Simulation summary

Task: estimate the PBEsol+DMFT result for Co₃MoW₂ in Pmm2.
Answer: electronic heat capacity coefficient γ 20.526 mJ/(mol K²)

Q: What does r²SCAN give for HfNi5Pt6 in Cmmm?
A: The energy above hull is 64 meV/atom, the cohesive energy is 5.70 eV/atom, the states at Fermi level is 0.86 per eV per atom, the unenhanced Sommerfeld coefficient is 24.2 mJ/(mol K²), the density is 16.45 g/cm³ and the formation energy with spin-orbit coupling is -0.383 eV/atom.

Q: What does PBEsol+DMFT give for VW2N3 in Cm?
A: The electronic heat capacity coefficient γ is 9.750 mJ/(mol K²).

Task: estimate the PET-OMAD-S (machine-learned potential) result for GaAs₂ in Pa-3.
Answer: lowest optical phonon at the zone centre (negative if imaginary) 68.95 cm⁻¹, mean linear thermal expansion coefficient at 300 K 14.83 10⁻⁶/K, mean Grüneisen parameter at 300 K 1.492, heat capacity at constant pressure at 300 K 73.17 J/(mol K) and entropy at 298.15 K 113.76 J/(mol K)

Q: What does r²SCAN give for MnNb₃B₇ in Cmcm?
A: The energy above hull is 28 meV/atom, the cohesive energy is 6.67 eV/atom, the states at Fermi level is 0.27 per eV per atom, the unenhanced Sommerfeld coefficient is 7.0 mJ/(mol K²) and the density is 6.77 g/cm³.

Task: estimate the r²SCAN result for Mn5Al2B2 in Cmce.
Answer: energy above hull 108 meV/atom, cohesive energy 4.22 eV/atom, states at Fermi level 0.38 per eV per atom, unenhanced Sommerfeld coefficient 8.01 mJ/(mol K²) and density 5.67 g/cm³

Q: What does r²SCAN give for Pd2Al with Pb on 1 of 8 Al sites?
A: The volume change on forming from the elements is -6.76 %, the heat of formation is -0.750 eV/atom and the energy above competing phases is 0.022 eV/atom.

Task: estimate the r²SCAN result for TaCa₃O₆ in C2/m.
Answer: energy above hull 123 meV/atom, cohesive energy 6.15 eV/atom, states at Fermi level 0.14 per eV per atom, unenhanced Sommerfeld coefficient 3.2 mJ/(mol K²), density 4.83 g/cm³ and formation energy with spin-orbit coupling -3.029 eV/atom

Task: estimate the r2SCAN+rVV10 result for PtAgTe₄ in P2/m.
Answer: energy above hull 30 meV/atom, cohesive energy 3.42 eV/atom, states at Fermi level 0.41 per eV per atom, unenhanced Sommerfeld coefficient 5.88 mJ/(mol K²), density 8.69 g/cm³ and formation energy with spin-orbit coupling -0.191 eV/atom

Q: What does r2SCAN+rVV10 give for BiZnBa₂P in P2₁/m?
A: The vibrational entropy (50 K) is 44.5 J/(mol K), the vibrational entropy (100 K) is 102.0 J/(mol K), the vibrational entropy (200 K) is 176.5 J/(mol K), the vibrational entropy (298 K) is 223.5 J/(mol K), the vibrational entropy (600 K) is 309.0 J/(mol K) and the vibrational entropy (1000 K) is 372.5 J/(mol K).

Task: estimate the r2SCAN+rVV10 result for non-crystalline HfO₂–Al₂O₃–ZrO₂–BaO (65.2 mol% HfO₂, 8.7 mol% Al₂O₃, 17.4 mol% ZrO₂, 8.7 mol% BaO) (remark: a learned potential made the glass).
Answer: vibrational entropy at 300 K 2.39 k_B per atom and zero-point energy 69.1 meV/atom

Q: What does r²SCAN give for Ga₂Ni₈Si in C2/m?
A: The energy above hull is 70 meV/atom, the cohesive energy is 4.61 eV/atom, the states at Fermi level is 0.80 per eV per atom, the unenhanced Sommerfeld coefficient is 20.8 mJ/(mol K²) and the density is 8.77 g/cm³.

Q: What does r²SCAN give for TiTa5 in P21/m?
A: The energy above hull is 44 meV/atom, the cohesive energy is 7.37 eV/atom, the states at Fermi level is 1.41 per eV per atom, the unenhanced Sommerfeld coefficient is 19.86 mJ/(mol K²), the density is 14.75 g/cm³ and the formation energy with spin-orbit coupling is 0.033 eV/atom.

Q: What does PET-OMat, harmonic, at constant volume, on a structure that the potential relaxed and DFT didn't give for AlTi₃ in P6₃/mmc?
A: The harmonic heat capacity at 298 K by a learned potential is 90.8 J/(mol K).

Task: estimate the r²SCAN result for FeSr₃N₃ in P6₃/m.
Answer: vibrational entropy (50 K) 16.8 J/(mol K), vibrational entropy (100 K) 58.1 J/(mol K), vibrational entropy (200 K) 132.3 J/(mol K), vibrational entropy (298 K) 187.6 J/(mol K), vibrational entropy (600 K) 298.2 J/(mol K) and vibrational entropy (1000 K) 384.3 J/(mol K)

Q: What does r2SCAN+rVV10 give for HfAg₃NaSe₄ in P-43m?
A: The isochoric heat capacity (50 K) is 101.7 J/(mol K), the isochoric heat capacity (100 K) is 169.2 J/(mol K), the isochoric heat capacity (200 K) is 207.0 J/(mol K), the isochoric heat capacity (298 K) is 216.0 J/(mol K), the isochoric heat capacity (600 K) is 222.3 J/(mol K) and the isochoric heat capacity (1000 K) is 224.1 J/(mol K).

Q: What does r²SCAN give for Ba2Pd4As3P in P-4m2?
A: The energy above hull is 34 meV/atom, the cohesive energy is 4.08 eV/atom, the states at Fermi level is 0.56 per eV per atom, the unenhanced Sommerfeld coefficient is 13.2 mJ/(mol K²) and the density is 7.64 g/cm³.

Task: estimate the r2SCAN+rVV10 result for U₂MgCs₂Te₆ in C2/m.
Answer: energy above hull 47 meV/atom, cohesive energy 3.88 eV/atom, states at Fermi level 0.16 per eV per atom, unenhanced Sommerfeld coefficient 4.3 mJ/(mol K²), density 5.62 g/cm³ and formation energy with spin-orbit coupling -1.119 eV/atom

Task: estimate the r2SCAN+rVV10 result for Bi₄Zn₂Ba₃ in C2/m.
Answer: energy above hull 20 meV/atom, cohesive energy 3.03 eV/atom, states at Fermi level 0.16 per eV per atom, unenhanced Sommerfeld coefficient 3.42 mJ/(mol K²), density 7.29 g/cm³ and formation energy with spin-orbit coupling -0.776 eV/atom

Task: estimate the r2SCAN, harmonic result for VNa₃O₄ in Imma.
Answer: ratio of the lowest phonon gap's upper edge to its lower (1 if there is no gap) by r2SCAN 1.09, zero-point energy by r2SCAN 63.3 meV per atom and vibrational entropy at 298 K by r2SCAN 176.0 J/(mol K)
Experiment gives VNa3O4 (hexagonal) a standard entropy of 190.1 J/(mol K) (298 K).

Task: estimate the PBEsol with the coupling to phonons result for AlB2-type NbB₂.
Answer: Sommerfeld coefficient γ 4.06 mJ/(mol K²)
As measured, it has a Sommerfeld coefficient of 2.22 mJ/(mol K²) (roughly, below 10 K, by relaxation calorimetry, on a polycrystal).

Q: What does r2SCAN+rVV10 give for CaAgSb2 in P4/nmm?
A: The energy above hull is 71 meV/atom, the cohesive energy is 3.28 eV/atom, the states at Fermi level is 0.51 per eV per atom, the unenhanced Sommerfeld coefficient is 4.84 mJ/(mol K²), the density is 6.48 g/cm³ and the formation energy with spin-orbit coupling is -0.539 eV/atom.

Task: estimate the PET-MAD, harmonic, at constant volume, on a structure that the potential relaxed and DFT didn't result for Y₂Sr₂O₅ in Pbam.
Answer: harmonic heat capacity at 298 K by a learned potential 190.8 J/(mol K)

Q: What does r²SCAN give for CdHg₄F₁₂ in I4/mmm?
A: The energy above hull is 64 meV/atom, the cohesive energy is 2.34 eV/atom, the states at Fermi level is 0.31 per eV per atom, the unenhanced Sommerfeld coefficient is 12.4 mJ/(mol K²), the density is 6.29 g/cm³ and the formation energy with spin-orbit coupling is -1.544 eV/atom.

Task: estimate the r²SCAN result for AuPt₂Pd₉ in P4/mmm.
Answer: energy above hull 7 meV/atom, cohesive energy 4.34 eV/atom, states at Fermi level 1.58 per eV per atom, unenhanced Sommerfeld coefficient 44.6 mJ/(mol K²), density 14.07 g/cm³ and formation energy with spin-orbit coupling -0.037 eV/atom

Q: What does r²SCAN give for PtPd₃Ba₂Sb₄ in P-4m2?
A: The energy above hull is 13 meV/atom, the cohesive energy is 4.09 eV/atom, the states at Fermi level is 0.51 per eV per atom, the unenhanced Sommerfeld coefficient is 12.1 mJ/(mol K²), the density is 8.64 g/cm³ and the formation energy with spin-orbit coupling is -0.853 eV/atom.

Task: estimate the r²SCAN result for PtMnHf₂ in P4/mmm.
Answer: energy above hull 94 meV/atom, cohesive energy 6.01 eV/atom, states at Fermi level 0.45 per eV per atom, unenhanced Sommerfeld coefficient 4.24 mJ/(mol K²), density 14.98 g/cm³ and formation energy with spin-orbit coupling -0.604 eV/atom

Task: estimate the r²SCAN result for GaInN₂ in Pmc2₁.
Answer: isochoric heat capacity (50 K) 12.8 J/(mol K), isochoric heat capacity (100 K) 32.0 J/(mol K), isochoric heat capacity (200 K) 57.6 J/(mol K), isochoric heat capacity (298 K) 74.0 J/(mol K), isochoric heat capacity (600 K) 91.6 J/(mol K) and isochoric heat capacity (1000 K) 96.8 J/(mol K)

Q: What does r²SCAN give for FeLaC₂ in Cc?
A: The energy above hull is 41 meV/atom, the cohesive energy is 6.16 eV/atom, the states at Fermi level is 0.05 per eV per atom, the unenhanced Sommerfeld coefficient is 0.48 mJ/(mol K²) and the density is 6.50 g/cm³.

Task: estimate the r2SCAN+rVV10 result for SnLa₆As₂Te₃ in C2/m.
Answer: energy above hull 10 meV/atom, cohesive energy 5.28 eV/atom, states at Fermi level 0.39 per eV per atom, unenhanced Sommerfeld coefficient 11.0 mJ/(mol K²), density 6.29 g/cm³ and formation energy with spin-orbit coupling -1.740 eV/atom

Task: estimate the r²SCAN result for Ni₄LaSi₂ in I4/mcm.
Answer: energy above hull 80 meV/atom, cohesive energy 5.12 eV/atom, states at Fermi level 0.53 per eV per atom, unenhanced Sommerfeld coefficient 8.75 mJ/(mol K²) and density 7.33 g/cm³

Task: estimate the r²SCAN result for Fe₂CrMgB₄ in Pmmm.
Answer: energy above hull 36 meV/atom, cohesive energy 5.15 eV/atom, states at Fermi level 0.21 per eV per atom, unenhanced Sommerfeld coefficient 4.00 mJ/(mol K²) and density 5.28 g/cm³